formula & space group & system & functional & result & experimental value \\
\hline
GaAl2InAs2PSb & Pm & - & DFT (r2SCAN) & calculated density 4.471 g/cm³; mean nearest-neighbour distance 2.467 Å; a-axis length 7.162 Å; b 4.148 Å; length of lattice vector c 7.186 Å; interaxial angle β in the conventional cell 109.7 ° & - \\
sodium hafnium sulfide (NaHf$_3$S$_6$) & #164 & - & r²SCAN+rVV10 & heat of formation -1.8 eV atom⁻¹ & - \\
potassium lithium uranium selenide (K$_3$LiU$_2$Se$_6$) & #12 & - & r²SCAN+rVV10 & U-site μ$_{spin}$ magnitude (incl. SOC) 1.89 μ_B; total spin magnetic moment with spin-orbit coupling 3.77 μB per formula unit & - \\
Cu$_2$CdSnTeSe$_3$ & #8 & Al$_\text{Sn}$, optimal growth conditions for forming the defect & r²SCAN+rVV10 with HSE06 band edges & defect formation energy of the 0 charge state for E$_F$ at the valence band edge 0.69 eV; defect formation energy of the -1 charge state for E$_F$ at the valence band edge 0.73 eV & - \\
Hf3Cu4Si4 & Immm & - & DFT (r2SCAN) & ε$_2$ at 0.5 eV excluding the intraband (Drude) term 57; ε$_2$ at 0.75 eV excluding the intraband (Drude) term 24; ε$_2$ at 1 eV excluding the intraband (Drude) term 20; ε$_2$ at 1.25 eV excluding the intraband (Drude) term 18; ε$_2$ at 1.5 eV excluding the intraband (Drude) term 18; ε$_2$ at 2 eV excluding the intraband (Drude) term 19 & - \\
Ca$_3$Cu$_2$O$_4$Cl$_2$ & #139 & - & DFT (r2SCAN) & modulus of elasticity in shear 46.7 GPa; elastic modulus (E) 115 GPa; transverse contraction ratio 0.23; calculated density 4.00 g/cm³; bulk modulus (K) 48.0 GPa; universal elastic anisotropy index 2.7 & - \\
Zn$_2$SeS & #156 & F$_\text{S}$, optimal growth conditions for forming the defect & r²SCAN with HSE06 band edges & defect formation energy of the +1 charge state for E$_F$ at the valence band edge -0.19 eV; defect formation energy of the -1 charge state for E$_F$ at the valence band edge 3.78 eV & - \\
copper & - & under biaxial strain of +1% in the (110) plane & DFT-PBEsol & V/N 11 Å^3/atom & unstrained Cu (Fm-3m): volume 11.79 Å³/atom (293 K, diffraction) \\
CdRh$_2$Al intermetallic & #225 & - & PET-OMAD-S (machine-learned potential) & lowest optical-branch frequency at the BZ center (negative for an imaginary mode) 175.0 cm-1 & - \\
CeZnF6 & R-3 & - & DFT (r2SCAN) & splitting between the lowest and second-lowest conduction bands 0.20 eV; m$_h$* 3.2 m_0; hole density-of-states effective mass 15 m_0; effective DOS N$_v$ (T = 300 K) 1.4e+21 cm⁻³; energy spacing of the two uppermost valence bands 0.00 eV & - \\
Ca$_3$Ir$_4$Ga$_7$ intermetallic & #12 & - & DFT (r2SCAN) & volume-normalised absorption cross-section of a small spherical particle in water over 400–700 nm 18 μm²/μm³; volume-normalised absorption cross-section of a small spherical particle in water over 700–1350 nm 4.8 μm²/μm³ & - \\
Hf$_5$CoZn$_4$ intermetallic & #123 & - & DFT (r2SCAN) & V$_{zz}$(Co) -2.01 ×10²¹ V/m²; asymmetry parameter η of the Co EFG tensor 0.00; Co quadrupolar coupling constant C$_Q$ (absolute value) 20.4 MHz; highest-frequency Co NQR line 4.38 MHz & - \\
MgPtNiIn & F-43m & at 8 GPa & DFT (r2SCAN) & average DOS within approximately ±0.2 eV of the Fermi level 0.474 states/eV per atom; mean carrier speed at the Fermi energy 7.109 10⁵ m/s & - \\
TaVCrRu & P4mm & - & BEEF-vdW & average DOS within approximately ±0.2 eV of the Fermi level 0.462 states/eV per atom; mean carrier speed at the Fermi energy 3.306 10⁵ m/s & - \\
L21 Au$_2$CuAl & - & - & DFT (r2SCAN) & ε′(633 nm) -9.5; ε″(633 nm) 5.8 & - \\
Sc$_4$Pt$_3$Au intermetallic & #229 & - & DFT (r2SCAN) & calculated density 11.04 g/cm³; decomposition energy (negative if stable) 18 meV/atom; cohesive energy of the solid 5.74 eV atom⁻¹; density of states at the Fermi level 0.58 per eV per atom & - \\